SnNa₂H₂F₈ (space group C2/m) was studied in DFT-r2SCAN, where its F 2p orbital occupancy per atom equals 5.6 and its F 2p-band center vs. VBM (occupied states) equals -1.25 eV.
C3Se2Cl4 (space group P21/m) was studied in r²SCAN+rVV10 shifted to the HSE06 gap, where its calculated E_onset − Eg equals 0.12 eV, its photon energy at which the direct absorption coefficient reaches 10 μm⁻¹ equals 2.81 eV, its direct-transition absorption coefficient α(589 nm) equals 0.00 per μm and its η_max of an ideal 0.5 μm thick solar cell (direct transitions only) equals 9.3 %.
Ni₅CoFe₂ (space group Pbam) was studied in DFT-r2SCAN, where its lattice parameter a equals 4.980 Å, its cell parameter along the b axis equals 9.971 Å and its lattice parameter c equals 3.495 Å.
Within SG4, In₂Pt₂Ba (space group I4/mmm) (at a pressure of 3 GPa) is found to have an average volume per atom of 22.8 Å^3/atom.
Within DFT-r2SCAN, Ga₂RhNiSr (space group I4̄m2) is found to have an interband imaginary permittivity ε″ at 0.5 eV of 50, an interband imaginary permittivity ε″ at 0.75 eV of 40, an interband imaginary permittivity ε″ at 1 eV of 26, an interband imaginary permittivity ε″ at 1.25 eV of 25, an interband imaginary permittivity ε″ at 1.5 eV of 26 and an interband imaginary permittivity ε″ at 2 eV of 16.
In the lab, unstrained Bi2GeO5 (Cmc21) shows a volume of 14.46 Å³/atom (diffraction). Bi2GeO5 (space group Cmc21) (+3% biaxial strain in the (001) plane) was studied in r²SCAN+rVV10, where its average volume per atom equals 15.0 Å^3/atom.
Within rVV10, tetrabromosilane (SiBr₄) (space group I4̄2m) (remark: without LO-TO splitting) is found to have a highest phonon wavenumber at q = 0 (without LO–TO splitting) of 436 1/cm.
Ta2MnB2 (space group P4/mbm) was studied in DFT-r2SCAN, where its B0 equals 257 GPa.
ordered CdSiAs₀.₅P₁.₅ (space group C2) was studied in r²SCAN+SOC, where its thermopower S (undoped, best-conducting direction, 900 K) equals -310 uV/K, its intrinsic Seebeck coefficient along the second most conductive axis at 900 K equals -350 uV/K and its Seebeck coefficient α without doping (third most conductive axis, T = 900 K) equals -206 uV/K.
Within DFT-r2SCAN, the (0001) SnAl₃Ga₂Ba₅ surface (space group P6̄m2) (terminated by half a layer of Ba, with BaGa beneath) is found to have a vacuum work function of 2.29 eV.
the (0001) Co₆HfGe₆ surface (space group P6/mmm) (terminated by 2 Ge, with Ge beneath) was studied in DFT-r2SCAN, where its vacuum work function equals 5.02 eV.
NbAlBr₈ (space group Cmcm) was studied in r²SCAN+rVV10, where its dE_g/dP equals -111 meV/GPa, its calculated band-gap deformation potential dE_g/d ln V equals 1.23 eV, its calculated direct band gap deformation potential ∂Eg,dir/∂ln V equals 1.22 eV and its bulk modulus of elasticity equals 11.1 GPa.